{"formula": "Au1 Hf2 Mo1", "sg": "#123", "xc": "r2SCAN meta-GGA", "ρλ along the worst axis [×10⁻¹⁶ Ω m²]": 11.1}
{"formula": "I6 Li2 U1", "sg": "#163", "xc": "r2SCAN+rVV10", "energy above hull (E_hull) [meV per atom]": 0.0, "E_coh per atom [eV per atom]": 3.22, "density ρ [g/cc]": 5.18, "heat of formation with spin-orbit effects included [eV per atom]": -1.215}
{"formula": "NaAgReCl6", "sg": "P-31c", "xc": "r2SCAN+rVV10", "spacing between the uppermost valence band and the next one of like spin [eV]": 0.00}
{"formula": "As1 Ba2 F1 O4", "sg": "#58", "xc": "r2SCAN meta-GGA", "density ρ [g/cc]": 5.17, "energy relative to competing phases [meV per atom]": 85, "E_coh per atom [eV per atom]": 5.15}
{"formula": "double perovskite Ca2ScSbO6", "xc": "r2SCAN meta-GGA", "density ρ [g/cc]": 4.68, "energy relative to competing phases [meV per atom]": -54, "E_coh per atom [eV per atom]": 5.74}
{"formula": "Cd1 La1 Rb1 S3", "sg": "#63", "xc": "r2SCAN+rVV10", "formation energy per atom [eV per atom]": -1.69}
{"formula": "Br9 Mn2 Na1 Tl3", "sg": "#164", "xc": "r2SCAN+U+rVV10", "N_6s(EF) of Tl in states/(eV·Tl atom)": 0.00, "N_6p(EF) of Tl in states/(eV·Tl atom)": 0.00, "N_3d(EF) of Mn in states/(eV·Mn atom)": 0.24, "N_4p(EF) of Br in states/(eV·Br atom)": 0.15}
{"formula": "Cl6 Ge1 K2", "sg": "#87", "case": "+4.5% shear strain between [100] and [001]", "xc": "G0W0+BSE", "lowest direct exciton binding energy [eV]": 1.372, "energy of the first bright exciton [eV]": 3.913, "BSE refractive index at 589 nm": 1.757}
{"formula": "C16H10N4O8Zn2", "sg": "#14", "xc": "r2SCAN+rVV10", "energy above hull (E_hull) [meV per atom]": 170, "E_coh per atom [eV per atom]": 5.29, "density ρ [g/cc]": 2.00}
{"formula": "Cl1 I3 Sc2", "sg": "#12", "xc": "r2SCAN+rVV10", "atomic volume [Å^3/atom]": 31.3}
{"formula": "amorphous (SiO2)0.467(Bi2O3)0.198(PbO)0.335", "xc": "r2SCAN+rVV10", "remark": "a learned potential made the glass; this method failed its lab check; its conductivities tend to be low", "vibrational thermal conductivity at 100 K in the Allen–Feldman model [W m⁻¹ K⁻¹]": 0.246, "vibrational thermal conductivity at 150 K in the Allen–Feldman model [W m⁻¹ K⁻¹]": 0.311, "vibrational thermal conductivity at 200 K in the Allen–Feldman model [W m⁻¹ K⁻¹]": 0.355, "vibrational thermal conductivity at 250 K in the Allen–Feldman model [W m⁻¹ K⁻¹]": 0.387, "vibrational thermal conductivity at 400 K in the Allen–Feldman model [W m⁻¹ K⁻¹]": 0.442, "vibrational thermal conductivity at 500 K in the Allen–Feldman model [W m⁻¹ K⁻¹]": 0.461}
{"formula": "Cs3 Fr1 I4", "sg": "#65", "xc": "PET-MAD-S 1.6 (machine-learned potential)", "remark": "without LO-TO splitting", "ω_max(Γ) [1/cm]": 61}
{"formula": "Zr2CN", "sg": "P4/mmm", "case": "(100) surface, ending in half a plane of ZrC over ZrN", "xc": "r2SCAN meta-GGA", "vacuum work function [eV]": 3.05}
{"formula": "C2 K1 Rb1", "sg": "#62", "xc": "HSE12", "calculated widest DOS gap near the Fermi level EF [eV]": 5.461, "calculated ε(lowest unoccupied) − ε(highest occupied) [eV]": 5.461}
{"formula": "Ba1 Ca2 O3", "sg": "#164", "case": "p-type carriers", "xc": "r2SCAN + SOC", "Seebeck coefficient α for a doping density of 1e+18/cm³ at room temperature [μV K⁻¹]": 604, "Seebeck coefficient α for a doping density of 1e+19/cm³ at room temperature [μV K⁻¹]": 409, "Seebeck coefficient α for a doping density of 1e+20/cm³ at room temperature [μV K⁻¹]": 236, "Seebeck coefficient α for a doping density of 1e+21/cm³ at room temperature [μV K⁻¹]": 125}
{"formula": "Ca1 Nb2 O6", "sg": "#12", "case": "-1% biaxial strain in the (001) plane", "xc": "r2SCAN meta-GGA", "lowest optical phonon frequency at Γ (imaginary shown as negative) [1/cm]": 148.6, "mean clamped-ion dielectric constant": 3.966, "direction-averaged n(0)": 1.991, "experiment": "Ca1 Nb2 O6 (fersmite, Pbcn): refractive index = 2.08 (at 589 nm, middle principal value, natural mineral, about 6 wt% rare-earth oxides and 2 wt% TiO2)"}
{"formula": "CdAs2O6", "sg": "P-31m", "case": "(2-1-12) surface", "xc": "r2SCAN meta-GGA", "surface energy γ [J m-2]": 1.01}
{"formula": "Cr1 F4 In1", "sg": "#12", "xc": "r2SCAN + SOC", "m_orb(Cr) for M ∥ [0.06 0 1] [Bohr magnetons]": -0.026}
{"formula": "CaAl2Si2-type BaMg2As2", "xc": "r2SCAN+rVV10", "∂Eg/∂p [meV/GPa]": -11.8, "calculated derivative of the band gap with respect to ln V [eV]": 0.60, "modulus of hydrostatic compression [GPa]": 50.8}
{"formula": "ZrCuSn", "sg": "P31m", "case": "neutral Sn vacancy (6-fold site), 27-atom cell", "xc": "r2SCAN meta-GGA", "D(E) averaged from about 0.4 eV below to about 0.4 eV above EF [states/eV per atom]": 0.490}
{"formula": "Mo2 V3", "sg": "#166", "case": "at 12 GPa", "xc": "PET-OMat-S (machine-learned potential)", "lowest optical phonon frequency at Γ (imaginary shown as negative) [1/cm]": 211.4}
{"formula": "Hf1 In2 Li2 Pt2 Ti1", "sg": "#115", "xc": "r2SCAN meta-GGA", "formation energy per atom [eV per atom]": -0.79}
{"formula": "Al1 N1", "case": "W interstitial defect", "xc": "r2SCAN with HSE06 band edges", "remark": "further charges may be stable", "number of unpaired electrons in the +5 charge state": 1, "number of unpaired electrons in the +4 charge state": 0.00, "number of unpaired electrons in the +1 charge state": 1, "number of unpaired electrons in the 0 charge state": 0.00}
{"formula": "Ag1 B1 Se2", "sg": "#2", "xc": "r2SCAN + SOC", "remark": "The undoped crystal's own electrons and holes change the coefficient by 10 μV/K or more up to 10¹⁸ per cm³ at 900 K, and the second set's often at heavier doping and lower temperature too. Those values hang on the gap, and on giving electrons and holes the same relaxation time. r2SCAN usually makes a gap too narrow. HSE06 gives these bands a gap of 1.67 eV", "thermoelectric power of the undoped crystal along its lowest-resistivity direction at 600 K [μV K⁻¹]": -582, "thermoelectric power of the undoped crystal along its lowest-resistivity direction at 900 K [μV K⁻¹]": -452, "thermoelectric power of the undoped crystal along its second-best conducting axis at 900 K [μV K⁻¹]": 200, "undoped Seebeck coefficient along the third-best conducting direction at 600 K [μV K⁻¹]": -122, "undoped Seebeck coefficient along the third-best conducting direction at 900 K [μV K⁻¹]": -61}
{"formula": "Ba2 Co1 Cu2 O7 Y1", "sg": "#47", "xc": "r2SCAN+U", "G-modulus [GPa]": 62.5, "Young's modulus E [GPa]": 160, "Poisson ratio (ν)": 0.28, "density ρ [g/cc]": 6.32, "modulus of hydrostatic compression [GPa]": 112, "elastic anisotropy index Aᵁ": 0.76}
{"formula": "Bi12 O20 Sn1", "sg": "#197", "xc": "GW (G0W0 from r2SCAN)", "calculated Eg [eV]": 3.74, "experiment": "band gap = 2.86 eV (powder, 295 K, diffuse reflectance)"}
{"formula": "Co1 Ga5 Tm1", "sg": "#123", "case": "(112) surface plane, terminated by 2 Ga over TmCoGa", "xc": "r2SCAN meta-GGA", "surface energy γ [J m-2]": 1.26}
{"formula": "SrIr2Sn2", "sg": "I4/mmm", "xc": "r2SCAN meta-GGA", "N_4d(EF) of Sr in states/(eV·Sr atom)": 0.46, "N_5d(EF) of Ir in states/(eV·Ir atom)": 0.78, "N_5s(EF) of Sn in states/(eV·Sn atom)": 0.051, "N_5p(EF) of Sn in states/(eV·Sn atom)": 0.35}
{"formula": "Ge2 Lu2 O7", "sg": "#96", "xc": "r2SCAN meta-GGA", "remark": "doubtful", "hole effective mass mh* harmonically averaged over directions [m₀]": 2.469}
{"formula": "Si2 Zr1", "sg": "#70", "xc": "r2SCAN meta-GGA", "4d orbital population per Zr atom (occupied states)": 3.3, "Zr 4d-band center vs. EF (occupied states) [eV]": -2.19, "3p orbital population per Si atom (occupied states)": 2.7, "Si 3p-band center vs. EF (occupied states) [eV]": -3.21}
{"formula": "amorphous GeO2", "case": "W on Ge's site, mean over sites", "xc": "r2SCAN meta-GGA", "remark": "the same calculation in HSE06 failed its lab check; a learned potential made the glass", "double donor level (+2/+1) above Ev [eV]": 2.06, "donor level (+1/0) above Ev [eV]": 2.24, "acceptor level (0/-1) above Ev [eV]": 4.13}
{"formula": "Al2 Ru1", "sg": "#139", "case": "n-type conduction", "xc": "r2SCAN + SOC", "remark": "The undoped crystal's own electrons and holes change the coefficient by 10 μV/K or more up to 10²⁰ per cm³ at 300 K, up to 10²¹ at 600 K and up to 10²¹ at 900 K, and the second set's often at heavier doping and lower temperature too. Those values, of which some even have their sign reversed, hang on the overlap, and on giving electrons and holes the same relaxation time. HSE06 gives these bands a gap of 0.45 eV", "Seebeck coefficient α for a doping density of 1e+18/cm³ at room temperature [μV K⁻¹]": 41, "Seebeck coefficient α for a doping density of 1e+19/cm³ at room temperature [μV K⁻¹]": 32, "Seebeck coefficient α for a doping density of 1e+20/cm³ at room temperature [μV K⁻¹]": -49, "Seebeck coefficient α for a doping density of 1e+21/cm³ at room temperature [μV K⁻¹]": -98}